{"formula": "ferrous telluride", "sg": "Cmme", "xc": "r2SCAN+rVV10", "atomic volume [A^3/atom]": 25.1, "experiment": "FeTe (P63/mmc): volume = 17.67 Å³/atom (diffraction)"}